DFT results

## Ba2Mg3F10 [C2/m]
HSE results
computed least direct gap: 9.50 eV
computed band gap with spin-orbit coupling: 9.48 eV

## NaCd2MnBr8 [P2/m]
HSE results
computed least direct gap: 1.36 eV

## Nb4OTe9I4 [C2/c]
HSE results
computed least direct gap: 1.00 eV
computed band gap with spin-orbit coupling: 0.93 eV
computed least direct gap with spin-orbit coupling: 1.00 eV

## alpha-K2Te2
HSE results
computed least direct gap: 1.70 eV
computed band gap with spin-orbit coupling: 0.71 eV
computed least direct gap with spin-orbit coupling: 1.49 eV

## Eu3SnI8 [R-3m, no. 166]
HSE results
computed least direct gap: 2.06 eV

## MoO3 [P-1, no. 2]
HSE results
computed least direct gap: 2.91 eV
computed band gap with spin-orbit coupling: 2.91 eV
measured: MoO3 (Pnma): band gap 2.9 eV (direct); MoO3 (orthorhombic alpha-MoO3, Pnma): smallest direct gap 3.2 eV (nanostructure, diffuse reflectance spectroscopy)

## CaMn(PO4)2 [C2/m]
r2SCAN+U results
computed least direct gap: 1.94 eV

## Cu2CoO3 [Pmmn, no. 59]
HSE results
computed least direct gap: 3.33 eV
measured: Cu2CoO3 (Pmmn): band gap 1.34 eV (nanostructure, diffuse reflectance)

## BaLaScO4 [I4mm]
HSE results
computed least direct gap: 4.60 eV
computed band gap with spin-orbit coupling: 4.42 eV

## K2SeS4 [P-1, no. 2]
HSE06+D3 results
computed least direct gap: 2.03 eV
computed band gap with spin-orbit coupling: 2.03 eV
density: 2.51 g/cm³
energy above competing phases: 23 meV/atom

## Ba3Ca2Si2N6 [C2/c, no. 15]
HSE results
computed least direct gap: 2.77 eV
computed band gap with spin-orbit coupling: 2.63 eV

## CsBaZnBr5 [C2/c, no. 15]
HSE results
computed least direct gap: 5.11 eV
computed band gap with spin-orbit coupling: 4.95 eV
computed least direct gap with spin-orbit coupling: 4.95 eV

## Zn2P2S7 [C2]
GW (G₀W₀@r2SCAN) results
computed least direct gap: 4.06 eV
quasiparticle weight at valence top: 0.77
quasiparticle weight at conduction bottom: 0.79
computed band gap with spin-orbit coupling: 3.92 eV
computed least direct gap with spin-orbit coupling: 4.06 eV

## AgPdPtF6 [P4_2nm, no. 102]
HSE results
computed least direct gap: 1.25 eV

## CsRb2AuO [P4/mmm, no. 123]
HSE results
computed least direct gap: 0.87 eV
computed band gap with spin-orbit coupling: 0.67 eV
computed least direct gap with spin-orbit coupling: 0.81 eV

## Li2SnSe3 [Cc, no. 9]
HSE results
computed least direct gap: 2.17 eV
computed band gap with spin-orbit coupling: 2.09 eV